Computed values

- In₂TeSe₄ (space group P1̄, triclinic): r2SCAN+rVV10 volume 27.6 Å³/atom
- HfTaNbC₃ (space group P3m1, trigonal), +1.2% biaxial strain in the (11-20) plane: PET-MAD-S 1.6 (machine-learned potential) volume 11.8 Å³/atom
- Ti₀.₈₇₅Zr₀.₁₂₅O₂ (space group Pbca, orthorhombic), random mixed crystal: DFT (r2SCAN) volume 11.1 Å³/atom
- AgBiCu23As7S32 (space group P-42m): r2SCANh volume 18.5 Å³/atom
- Sr₂Mg₂ZnHg₃Si₄ (space group P1, triclinic): DFT (PBEsol) volume 21.3 Å³/atom
- AlSb₂O₆ (space group P4₂/mnm, tetragonal): DFT (r2SCAN) volume 11.3 Å³/atom
- SiP (space group P-3m1), +1% biaxial strain in the (0001) plane: r2SCAN+D3(BJ) volume 20.6 Å³/atom; vs lab value: unstrained SiP (Cmc21): volume = 20.64 Å³/atom (293 K, diffraction)
- ScAlF₆ (space group Fm3̄m, cubic): PET-MAD-S 1.6 (machine-learned potential) volume 13.9 Å³/atom
- VMo2Si (space group Ama2): DFT (r2SCAN) volume 13.9 Å³/atom
- K₃Cr₂P₃S₁₂ (space group P2₁/c, monoclinic): revPBE (remark: it relaxed far from the starting structure) volume 31.7 Å³/atom; vs lab value: volume = 25.68 Å³/atom (diffraction)
- InCrBr₂Cl (space group P4/mmm, tetragonal): r2SCAN+U+rVV10 volume 26.6 Å³/atom
- chromium germanium carbide MAX phase: hybrid DFT (HSE06) volume 12.3 Å³/atom
- Ge₄C (space group R3m, rhombohedral), +3% biaxial strain in the (0001) plane: HSE12 volume 19.2 Å³/atom
- Zr₃Co₃Ga (space group Cmcm, orthorhombic): DFT (r2SCAN) volume 15.8 Å³/atom
- nickel orthovanadate (space group Cmce, orthorhombic): r2SCAN0 volume 10.5 Å³/atom; vs lab value: volume = 10.65 Å³/atom (diffraction)
- Pd4CuGaP (space group P4/mmm): DFT (r2SCAN) volume 14.4 Å³/atom
- Ba₃Al₂GeSi (space group C2/c, monoclinic): DFT (PBEsol) volume 30.7 Å³/atom
- KYHfTiO₆ (space group F4̄3m, cubic), at 2 GPa: DFT (r2SCAN) volume 12.4 Å³/atom
- Ga2InAsSb2 (space group Imm2), +1.5% uniaxial strain along [001]: DFT (r2SCAN) volume 28.9 Å³/atom
- Pt₄CuZn₃ (space group I4/mmm, tetragonal), -3% biaxial strain in the (110) plane: DFT (r2SCAN) volume 13.6 Å³/atom
- carbon disulphide (space group Pbcn, orthorhombic), at 6 GPa: r2SCAN+D3(BJ) volume 18.9 Å³/atom
- TaTi (space group P4/nmm, tetragonal): EAM (force field) volume 17.9 Å³/atom
- wurtzite GaP (space group P63mc), at 2 GPa: GFN1-xTB (tight binding) volume 21.9 Å³/atom; vs lab value: GaP (F-43m) at ambient pressure: volume = 20.24 Å³/atom (diffraction)
- Mg3Ni2Cu (space group Cmmm): EAM (force field) volume 16.9 Å³/atom